1. Mn6GeSi (space group P4/mmm): r2SCAN atomic volume 12.4 Å3/atom
2. VPd2Ag (space group P4/mmm): LDA atomic volume 14.2 Å3/atom
3. Rb2Cu3PuF12 (space group P-1): r²SCAN+U atomic volume 16.9 Å3/atom
4. rhombohedral Na3Sn2ClF6 (space group R-3c): r²SCAN+rVV10 atomic volume 16.4 Å3/atom
5. cubic YGa3 (space group Pm-3m): optB88-vdW atomic volume 20.0 Å3/atom
6. Na6Ni3MnSb2O12 (space group P2): r²SCAN+U atomic volume 11.0 Å3/atom
7. hexagonal lanthanum fluoride sulfide (space group P-6m2): r2SCAN atomic volume 19.8 Å3/atom [lab value: LaSF (P4/nmm): volume 19.09 Å³/atom (diffraction)]
8. NiAl3Ge3 (space group P-3m1): PBEsol atomic volume 19.0 Å3/atom
9. CuAu2InO6 (space group C2/c): r²SCAN+rVV10 atomic volume 12.7 Å3/atom
10. Sr2CuO2F2 (space group I4/mmm): r²SCAN+U atomic volume 14.4 Å3/atom
11. orthorhombic RuCo (space group Pmma): PBEsol atomic volume 11.7 Å3/atom
12. tetragonal Rb2MoCl4Br2 (space group I4/mmm): HSE06 atomic volume 31.7 Å3/atom
13. monoclinic Sr3WN4 (space group C2/c): r2SCAN atomic volume 18.9 Å3/atom
14. triclinic Ag2B2S3Se (space group P1), P1 order with 40% unlike pairs: PET-OMat-S+D3(BJ) (machine-learned potential) atomic volume 16.3 Å3/atom
15. trigonal In2GaAlSe4 (space group P3m1): r2SCAN atomic volume 28.1 Å3/atom
16. CdPbP2 (space group I-42d): LAK atomic volume 28.5 Å3/atom
17. orthorhombic KSr2Bi (space group Cmcm): r²SCAN+rVV10 atomic volume 46.5 Å3/atom
18. cubic Ni8RhTe8 (space group Fm-3m): r2SCAN atomic volume 20.5 Å3/atom
19. triclinic Ag6BiF12 (space group P-1): r2SCAN atomic volume 15.3 Å3/atom
20. hexagonal CaSc2Zn6 (space group P6/mmm): SG4 atomic volume 17.7 Å3/atom
21. BeCu2I4 (space group I-42m): MS0 atomic volume 29.4 Å3/atom
22. tetragonal WTiO4 (space group I4_1md), +0.8% biaxial strain in the (001) plane: PET-MAD-S 1.6 (machine-learned potential) atomic volume 11.0 Å3/atom
23. MgTiAg4 (space group Cmmm), -1.5% uniaxial strain along [100]: r2SCAN atomic volume 17.0 Å3/atom
24. tetragonal Ag2Th2N2TeSe (space group P4mm): r2SCAN atomic volume 21.1 Å3/atom